DFT results

r²SCAN gives MnPt4 (space group Cmmm) a density of 18.44 g/cm3, a signed distance to the hull of all other phases (positive above) of -3 meV atom⁻¹, an energy of cohesion of 5.61 eV per atom and a total density of states (TDOS) at E_F of 0.72 per eV per atom. r²SCAN+rVV10 gives Cl6InLiSn (space group P-31c, trigonal) an occupation n_5s per In atom of 0.8, a band center ε_5s − E_VBM of occupied In states of -7.18 eV, an occupation n_5p per In atom of 1.4, an occupation n_5s per Sn atom of 1.9, a band center ε_5s − E_VBM of occupied Sn states of -4.53 eV and an occupation n_5p per Sn atom of 1.2. r²SCAN predicts that soluble anhydrite (CaO4S) (space group P6222, hexagonal) (absolute temperature 600 K) has a cubic anharmonicity of the forces at classical thermal amplitudes as a percentage of the harmonic term of 18. r²SCAN+rVV10 predicts that W(110)/Al2O3(11−20) (corundum structure) has an interfacial distance of 1.63 Å. r²SCAN+SOC gives free holes in GeN5NbY2 (space group Cmc21, orthorhombic) (remark: The undoped crystal's own electrons and holes change the coefficient by 10 μV/K or more up to 10¹⁸ per cm³ at 600 K and up to 10¹⁹ at 900 K, and the second set's often at heavier doping and lower temperature too. Those values, of which some even have their sign reversed, hang on the gap, and on giving electrons and holes the same relaxation time. r2SCAN usually makes a gap too narrow. HSE06 gives these bands a gap of 1.09 eV) a thermopower at 600 K for a doping level of 1e+18 cm⁻³ of 518 μV K⁻¹, a thermopower at 600 K for a doping level of 1e+19 cm⁻³ of 401 μV K⁻¹, a thermopower at 600 K for a doping level of 1e+20 cm⁻³ of 219 μV K⁻¹ and a thermopower at 600 K for a doping level of 1e+21 cm⁻³ of 92 μV K⁻¹. r²SCAN+rVV10 predicts that Ba5PdSe4 (space group I4/mmm, tetragonal) has an electron effective mass m* of 0.25 m0. r²SCAN+rVV10 with HSE06 band edges predicts that Li2O(111) on a cubic CdSe(111)A substrate has a ΔE_v (Li2O relative to CdSe) of -1.12 eV and a ΔE_c (Li2O relative to CdSe) of 4.16 eV. SevenNet-l3i5 (machine-learned potential) gives a neutral Si interstitial in LaBSiO5 (space group P31) (24-atom cell, from the pure elements) a formation enthalpy of 4.82 eV. r²SCAN+rVV10 gives Sr2CaAs2 (space group Ibam) (at 300 K) a lattice thermal conductivity along the a axis of 1.8 W m⁻¹ K⁻¹, a lattice thermal conductivity κ_l in the b direction of 1.3 W m⁻¹ K⁻¹ and a κ_ph ∥ c of 1.7 W m⁻¹ K⁻¹. r²SCAN predicts that Tutton salt Tl2Zn(SO4)2·6H2O has a 11 component of the elastic stiffness tensor in Voigt notation of 40.5 GPa, a 12 component of the elastic stiffness tensor in Voigt notation of 22.3 GPa, a 13 component of the elastic stiffness tensor in Voigt notation of 24.6 GPa, a 22 component of the elastic stiffness tensor in Voigt notation of 48.9 GPa, a 23 component of the elastic stiffness tensor in Voigt notation of 16.3 GPa and a 33 component of the elastic stiffness tensor in Voigt notation of 45.0 GPa. PET-OMAD-S+D3(BJ) (machine-learned potential) predicts that CdMg2Te4Zn (space group I-42m, tetragonal) has a C44 of 17.74 GPa, a Poisson's ratio from the Hill-averaged bulk and shear moduli of 0.361, a polycrystalline P-wave velocity of 3.509 km s⁻¹, a polycrystalline shear wave velocity of 1.635 km s⁻¹ and a Debye temperature derived from elastic moduli of 174.6 K. HSE06+SOC predicts that AgCuIn2Te4 (space group I-42m, tetragonal) has an undoped Seebeck coefficient at 300 K of -609 μV K⁻¹, an undoped Seebeck coefficient at 600 K of -307 μV K⁻¹ and an undoped Seebeck coefficient at 900 K of -212 μV K⁻¹. r²SCAN predicts that NdAsO4 (space group I41/a) (at 300 K) has a κ_L ∥ a (within one 100 nm grain) of 6.1 W m⁻¹ K⁻¹, a lattice thermal conductivity along the b axis within a single 100 nm grain of 6.1 W m⁻¹ K⁻¹ and a lattice thermal conductivity along the c axis within a single 100 nm grain of 4.5 W m⁻¹ K⁻¹. mBEEF predicts that CMo2N2Ti (space group P3m1, trigonal) has a net magnetic moment μ of 0.09 μB per atom. r²SCAN predicts that LaNbO4 (space group Cmc21, orthorhombic) (absolute temperature 300 K) has a cubic anharmonicity of the forces at classical thermal amplitudes as a percentage of the harmonic term of 15. r²SCAN predicts that Ba6PdAg3 (space group P21/c) has a ⟨V_Bader⟩(Ba) of 38.4 Å³, a ⟨V_Bader⟩(Pd) of 43.2 Å³ and a ⟨V_Bader⟩(Ag) of 52.0 Å³. r²SCAN gives CaIn2Mg2Sr (space group P-3m1, trigonal) a shear modulus of 26.1 GPa, a Young's modulus of elasticity of 62.1 GPa, a transverse contraction ratio of 0.19, a density of 3.86 g/cm3, a bulk modulus of elasticity of 31.7 GPa and a universal elastic anisotropy (A_U) of 0.54. r²SCAN gives Al2FeSSe3 (space group P1, triclinic) a 45 component of the elastic stiffness tensor in Voigt notation of 0.0 GPa, a 46 component of the elastic stiffness tensor in Voigt notation of 0.0 GPa and a 56 component of the elastic stiffness tensor in Voigt notation of 0.4 GPa. HSE06 gives O on As's site in CaZn2As2 (space group P-3m1) a charge-state transition level (+1/-1) referenced to the VBM of 0.66 eV and a charge-state transition level (+1/-1) under the CBM of 0.62 eV. r²SCAN with HSE06 band edges predicts that a native Mg interstitial (Mg_{i}) in MgO3Se (space group Pnma, orthorhombic) (remark: further charges may be stable) has a zero-phonon line (ZPL) for hole capture at q = +1 of 2.87 eV, a Franck-Condon shift d_FC for capture of a hole by a center of charge +1 of 2.08 eV, an average phonon energy for hole capture in charge state +1 of 35 meV, a S (Huang–Rhys, lower bound) for h⁺ capture at q = +1 of 60.3 and a classical barrier for nonradiative hole capture in charge state +1 of 0.07 eV. r²SCAN predicts that BaAgZnGe2 (space group I-4m2) has a mean atomic volume of 22.3 Å³ per atom. PET-OMat-S+D3(BJ) (machine-learned potential) gives monoclinic Ga2S3 (space group Cc) a mean atomic volume of 21.3 Å³ per atom. As measured, Ga2S3 (Cc) has a volume of 21.34 Å³/atom (294 K, diffraction). PBEsol+SOC predicts that SrPtSi3 (space group I4mm) has an rms Fermi velocity of 0.68 ×10⁶ m/s, an Allen–Dynes logarithmically averaged phonon energy of 22 meV, a λ-weighted rms phonon frequency √⟨ω²⟩ of 28 meV, an Eliashberg function moment 2∫ω α²F(ω) dω of 330 meV², an energy below which phonons contribute 50% of the EPC constant λ of 24 meV and a high-energy cut-off of the phonon spectrum of 49 meV. r²SCAN-L gives monoclinic NiP2 (space group C2/c, monoclinic) a cell length a of 6.527 Å, a cell parameter along the b axis of 5.600 Å, a cell parameter along the c axis of 5.619 Å and a unit cell parameter beta of 119.47 degrees. Measurements on NiP2 (C2/c) find a = 6.374, b = 5.616, c = 5.629 Å (single crystal, 100 K, single-crystal X-ray diffraction, on the paper's own axes). r²SCAN predicts that Li4P2S6 (space group P-3m1) has a 11 component of the elastic stiffness tensor in Voigt notation of 94.6 GPa, a 12 component of the elastic stiffness tensor in Voigt notation of 25.1 GPa, a 13 component of the elastic stiffness tensor in Voigt notation of 12.5 GPa, a 33 component of the elastic stiffness tensor in Voigt notation of 61.5 GPa, a 44 component of the elastic stiffness tensor in Voigt notation of 19.7 GPa and a 14 component of the elastic stiffness tensor in Voigt notation of 0.5 GPa. r²SCAN gives Ir4MoRh (space group Cmmm, orthorhombic) an imaginary part of the dielectric constant due to interband transitions at 3 eV of 27 and an imaginary part of the dielectric constant due to interband transitions at 5 eV of 8.5. r²SCAN+rVV10 gives BaGaPd2 (space group Pnma, orthorhombic) a density of 8.20 g/cm3, a signed distance to the hull of all other phases (positive above) of 74 meV atom⁻¹, an energy of cohesion of 4.19 eV per atom and a total density of states (TDOS) at E_F of 0.46 per eV per atom. r²SCAN predicts that SrCaZn2Sn2 (space group P-3m1) has a formation energy of -0.59 eV per atom. r²SCAN+U predicts that GaCrWO6 (space group P42nm) has a 11 component of the elastic stiffness tensor in Voigt notation of 302 GPa, a 12 component of the elastic stiffness tensor in Voigt notation of 207 GPa, a 13 component of the elastic stiffness tensor in Voigt notation of 150 GPa, a 33 component of the elastic stiffness tensor in Voigt notation of 468 GPa, a 44 component of the elastic stiffness tensor in Voigt notation of 117 GPa and a 66 component of the elastic stiffness tensor in Voigt notation of 216 GPa. r²SCAN gives a Ge atom occupying a Sb lattice site (GeSb) in MgP2Pt7Sb2 (space group C2/m, monoclinic) (1 of 8 replaced) a cell length a of 5.469 Å, a cell parameter along the b axis of 5.468 Å, a cell parameter along the c axis of 14.81 Å, a mean distance between the dopant and its 5 nearest neighbours of 2.658 Å and a relative change in volume per atom of -0.562 %. WC predicts that AuNiP (space group P4/nmm, tetragonal) has an average DOS within approximately ±0.2 eV of the Fermi level of 0.722 states/eV per atom. r²SCAN+rVV10 with HSE06 band edges predicts that Zn3Mo2O9(10-2) on a Sr3GeO(010) substrate has a ΔE_v (Zn3Mo2O9 relative to Sr3GeO) of -3.92 eV and a ΔE_c (Zn3Mo2O9 relative to Sr3GeO) of -0.18 eV.